Task: estimate the OFR2 result for NbNi3 (Pmmn, orthorhombic).
Answer: formation enthalpy -0.32 eV atom⁻¹
Experimentally, NbNi3 (Pmmn) has a formation enthalpy of -130 kJ/mol (by calorimetry).

Task: estimate the r²SCAN result for a-Fe0.67Nb0.07Ti0.07B0.19 (remark: a learned potential made the glass).
Answer: harmonic lattice specific heat CV at 500 K 0.478 J g⁻¹ K⁻¹ and harmonic lattice specific heat CV at 600 K 0.486 J g⁻¹ K⁻¹

Task: estimate the r²SCAN result for Ca2MgIn5 (I4/mmm, tetragonal).
Answer: volume 25.3 Å3/atom

Task: estimate the r²SCAN+U result for Cs3WF7 (P4/mbm).
Answer: distance to the convex hull 4 meV atom⁻¹ and mass density 5.12 g/cm³

Q: What does GGA-PBEsol give for Ge5SiN8 (R-3m, rhombohedral)?
A: The c13 is 83.86 GPa, the c33 is 561.5 GPa, the c44 is 155.8 GPa, the Voigt-Reuss-Hill Poisson ratio ν_VRH is 0.206, the estimated Vickers hardness (empirical correlation) is 26.98 GPa and the isotropic aggregate VP is 8.839 km s⁻¹.

Task: estimate the r²SCAN+SOC result for the (100) surface of TaWAu (P4/nmm) (4.9 Å film).
Answer: surface energy γ 2.80 J m⁻²

Task: estimate the r²SCAN+rVV10 result for the (01-11) surface of KPrSnTe3 (P3m1).
Answer: surface energy γ 0.45 J m⁻²

Q: What does r²SCAN give for LaIrGe (I41md, tetragonal)?
A: The reflectance dip wavelength is 740 nm and the reflectance at the dip minimum is 47 %.

Task: estimate the r²SCAN result for La3Pt2Ag2Ge4 (Immm, orthorhombic).
Answer: density of states at the Fermi level with spin-orbit coupling 0.57 per eV per atom

Q: What does r²SCAN+rVV10 give for P42/mnm MnF2(100) on F-43m InSb(110)?
A: The work of separation W_sep is 0.533 J m⁻², the minimum interfacial distance is 2.30 Å and the interface dipole potential step ΔV is 0.265 eV.

Q: What does PBEsol+DMFT give for HfCrAl4 (Pmma)?
A: The largest local d moment surviving at long times in the paramagnet is 1.240 Bohr magnetons and the largest instantaneous d-shell moment m_inst is 2.301 Bohr magnetons.

Task: estimate the r²SCAN result for UNi5Si3 (P4/mmm) (remark: doubtful).
Answer: formation enthalpy -0.53 eV atom⁻¹

Q: What does r²SCAN give for CaLa2ZrO6 (R-3) (remark: without LO-TO splitting)?
A: The ω_max(Γ) is 673 cm⁻¹.

Task: estimate the r²SCAN result for Cs2ZrMo3O12 (C2/c).
Answer: formation enthalpy -2.48 eV atom⁻¹

Q: What does r²SCAN give for Pt2Cu3 (R-3m, rhombohedral) (remark: metallic, and in good metals electrons carry most of the heat)?
A: The Pugh ratio (K/G) is 2.63, the longitudinal sound velocity is 4.63 km s⁻¹, the transverse speed of sound is 2.33 km s⁻¹, the mean sound speed is 2.61 km s⁻¹, the T_Debye is 328 K and the κ_min is 0.92 W m-1 K-1.

Q: What does r²SCAN+rVV10 give for a (11-20) slab of Sr2NH (R-3m, rhombohedral) (13.2 Å slab)?
A: The surface energy γ is 1.11 J m⁻².

Task: estimate the r²SCAN result for Zr2TiNi3PdAs4 (Pm, monoclinic).
Answer: average Zr Bader charge 1.66 e, average Ti Bader charge 1.42 e, average Ni Bader charge -0.19 e, average Pd Bader charge -0.43 e and average As Bader charge -0.93 e

Q: What does r²SCAN give for Sr2Rh3PdGe4 (P-4m2, tetragonal)?
A: The width of the photon-energy range with hyperbolic dispersion is 0.00 eV and the average interband contribution to Im(ε) in the 800–2500 nm range is 44.

Q: What does r²SCAN+rVV10 give for a-Sn0.08Ge0.41As0.2Te0.31 (remark: a learned potential made the glass; this method failed its lab check; its conductivities tend to be low)?
A: The Allen-Feldman thermal conductivity at 300 K is 0.182 W m-1 K-1 and the thermal diffusivity α at 300 K is 0.130 mm²/s.

Task: estimate the r²SCAN result for Co3Ir (Pm-3m, cubic).
Answer: Co 3d partial density of states at the Fermi level per eV per Co atom 0.72 and Ir 5d partial density of states at the Fermi level per eV per Ir atom 0.68

Q: What does r²SCAN and HSE06 give for CaCuGe2O6 (P21/c, monoclinic)?
A: The optical dielectric constant is 3.46, the lattice contribution to the static dielectric constant is 7.27, the index of refraction (n) is 1.86, the Δn is 0.054, the sub-gap reflectivity R is 0.090 and the αel is 12.6 Å³ per formula unit.

Q: What does r²SCAN+U give for CaLa2FeO6 (C2/m, monoclinic)?
A: The separation of the two highest valence bands in the VBM spin channel is 0.35 eV.

Q: What does GGA-PBEsol give for wurtzite AlN (P63mc) (-2.25% biaxial strain in the (11-20) plane)?
A: The volume is 10.2 Å3/atom.
In experiments on unstrained AlN (P63mc), the volume is 10.43 Å³/atom (diffraction).

Task: estimate the GGA-PBEsol result for Hf4Mo3 (R-3m) (on the lattice of Nb4Mo3).
Answer: incompressibility 228 GPa